DFT results

Formula  Space group  System  Method  Remark  Result  measured
F-43m BN (100)/P21 HfZrO4 (001) [ferroelectric hafnia (100)] interface  -  -  r²SCAN+rVV10  -  work of separation W_sep 4.86 J/m2; shortest interfacial contact distance 1.53 Å; interface dipole potential 3.38 eV  -
MgCd2S3  Cmc21, no. 36  (310) surface, top layer MgCd2S3, then MgCd2S3, from the bulk band edges  HSE06 hybrid DFT  -  surface IP 6.97 eV  -
MoOF2  Immm, no. 71  -  r²SCAN+U+rVV10  -  mean atoms-in-molecules (AIM) basin volume for Mo 11.3 Å^3; mean atoms-in-molecules (AIM) basin volume for O 13.9 Å^3; mean atoms-in-molecules (AIM) basin volume for F 13.3 Å^3  -
double perovskite Ba2YRuO6  -  -  r2SCAN meta-GGA  -  max. atomic-sphere spin moment ms 1.57 Bohr magnetons  ordered moment 2.2 μB (B-site ordered cubic double perovskite, powder, for Ru, neutron diffraction)
Mg2ZnS3  Cc  (010) surface, atoms: as cut, against: GaAs  HSE06, as a correction to r²SCAN+rVV10  -  surface IP (HSE06) 6.18 eV; surface HSE06 electron affinity 2.02 eV  -
Ta2Si  P6222  -  r2SCAN meta-GGA  -  magnetization M 0.00 μ_B/atom  -
Sc6InGa2  Immm, no. 71  -  r2SCAN meta-GGA  -  real part of the dielectric function at 633 nm -3.4; imaginary permittivity ε″ at 633 nm 16  -
β-(AlxGa1−x)2O3 (x = 0.125)/β-Ga2O3 heterostructure, strained to β-Ga2O3 (−201)  -  -  a dielectric-dependent hybrid+SOC  this method failed a lab check: barrier for holes  hole barrier from β-Al0.25Ga1.75O3 into β-Ga2O3 -0.0458 eV  -
Sr2Ir3PtSb4  P-4m2, no. 115  Sb-121 Mossbauer data  r2SCAN meta-GGA  -  ⟨δ⟩ relative to InSb 1.88 mm/s  -
AgCu2Cl6  P-1, no. 2  -  HSE06 hybrid DFT  -  calculated Eg^dir 1.79 eV  -
KNbO2  R3m, no. 160  (0001) surface  r2SCAN meta-GGA  may be polar  surface energy γ 0.50 J/m2  -
RbNiUS4  P21/m, no. 11  -  r2SCAN meta-GGA  -  N(EF) with SOC 0.26 per eV per atom  -
Ag4Zn  I4/mmm, no. 139  -  r2SCAN meta-GGA  -  imaginary part of the dielectric constant due to interband transitions at 3 eV 2.3; imaginary part of the dielectric constant due to interband transitions at 5 eV 3.7  -
Sc3Pd7  C2/m, no. 12  -  r2SCAN meta-GGA  -  reflectance at 450 nm 52 %; reflectance at 550 nm 52 %; reflectance at 633 nm 50 %; reflectance at 650 nm 50 %  -
TlSrNbS4  P21/m  -  r²SCAN+rVV10  -  me* 1.10 m_e  -
LaY3Te4  Cmmm  -  r²SCAN+rVV10  -  formation energy from the elements -1.61 eV atom⁻¹  -